First-principles data

1. CoGa2Al6 (P-62m): r²SCAN, harmonic, at constant volume harmonic phonon specific heat C_ph at 298 K using the r2SCAN functional 204.3 J/(mol K)
2. AlNiPrCaO6 (R3, No. 146), element: Ni: r²SCAN, harmonic, at constant volume harmonic phonon specific heat C_ph at 298 K using the r2SCAN functional 190 J/(mol K)
3. ordered NaSn0.5Ge0.5Br3 (R3, No. 146): r²SCAN+rVV10, harmonic, at constant volume harmonic phonon specific heat C_ph at 298 K using the r2SCAN functional 121.5 J/(mol K)
4. SrPdAl6 (P4/mmm): r²SCAN, harmonic, at constant volume harmonic phonon specific heat C_ph at 298 K using the r2SCAN functional 180.8 J/(mol K)
5. GaTi3N2 (P63/mmc): r²SCAN, harmonic, at constant volume harmonic phonon specific heat C_ph at 298 K using the r2SCAN functional 117.6 J/(mol K)
6. AgIn5Hf2B8O24 (R-3, No. 148): r²SCAN, harmonic, at constant volume harmonic phonon specific heat C_ph at 298 K using the r2SCAN functional 636 J/(mol K)
7. HgCuAgSiS4 (Pc, No. 7): r²SCAN, harmonic, at constant volume harmonic phonon specific heat C_ph at 298 K using the r2SCAN functional 178.4 J/(mol K)
8. PdIn2 (Fm-3m): r²SCAN, harmonic, at constant volume harmonic phonon specific heat C_ph at 298 K using the r2SCAN functional 72.9 J/(mol K)
9. Hf2Ba2Ge3O12 (P212121, No. 19): r²SCAN, harmonic, at constant volume harmonic phonon specific heat C_ph at 298 K using the r2SCAN functional 363 J/(mol K)
10. Zn2Al2S5 (C2): r²SCAN, harmonic, at constant volume harmonic phonon specific heat C_ph at 298 K using the r2SCAN functional 193.5 J/(mol K)
11. WMoB2 (Amm2): r²SCAN, harmonic, at constant volume harmonic phonon specific heat C_ph at 298 K using the r2SCAN functional 74.0 J/(mol K)
12. delafossite CuAlO2 (R-3m), element: Cu: r²SCAN, harmonic, at constant volume harmonic phonon specific heat C_ph at 298 K using the r2SCAN functional 70.0 J/(mol K)
13. TiMg4N4 (P-1, No. 2): r²SCAN, harmonic, at constant volume harmonic phonon specific heat C_ph at 298 K using the r2SCAN functional 163.8 J/(mol K)
14. Cs2AuBr5 (I4mm): r²SCAN+rVV10, harmonic, at constant volume harmonic phonon specific heat C_ph at 298 K using the r2SCAN functional 195.2 J/(mol K)
15. MgN2 (R-3m, No. 166): r²SCAN, harmonic, at constant volume harmonic phonon specific heat C_ph at 298 K using the r2SCAN functional 53.7 J/(mol K)
16. tetragonal BaO2 (I4/mmm): r²SCAN, harmonic, at constant volume harmonic phonon specific heat C_ph at 298 K using the r2SCAN functional 64.5 J/(mol K) [lab value: heat capacity = 16.1 cal/(mol K) (298.15 K)]
17. ScGe (Cmcm): r²SCAN, harmonic, at constant volume harmonic phonon specific heat C_ph at 298 K using the r2SCAN functional 46.4 J/(mol K)
18. ZnIr2Hf (Fm-3m, No. 225): r²SCAN, harmonic, at constant volume harmonic phonon specific heat C_ph at 298 K using the r2SCAN functional 95.6 J/(mol K)
19. Pd2Na4O (P4/nmm, No. 129): r²SCAN, harmonic, at constant volume harmonic phonon specific heat C_ph at 298 K using the r2SCAN functional 163.1 J/(mol K)
20. n = 2 Ruddlesden–Popper Ti2Sr3O7: r²SCAN, harmonic, at constant volume harmonic phonon specific heat C_ph at 298 K using the r2SCAN functional 244 J/(mol K)
21. MgZr3N4 (Pm-3m), element: Mg: r²SCAN, harmonic, at constant volume harmonic phonon specific heat C_ph at 298 K using the r2SCAN functional 153.6 J/(mol K)
22. pyrochlore samarium zirconate (Sm2Zr2O7): r²SCAN, harmonic, at constant volume harmonic phonon specific heat C_ph at 298 K using the r2SCAN functional 219 J/(mol K) [lab value: heat capacity = 236.2 J/(mol K) (298.15 K, adiabatic calorimetry)]
23. CuAu-I ordered In0.5Ga0.5As: r²SCAN+rVV10, harmonic, at constant volume harmonic phonon specific heat C_ph at 298 K using the r2SCAN functional 47.0 J/(mol K)
24. AgScS2 (P-3m1), element: Ag: r²SCAN+rVV10, harmonic, at constant volume harmonic phonon specific heat C_ph at 298 K using the r2SCAN functional 92.0 J/(mol K)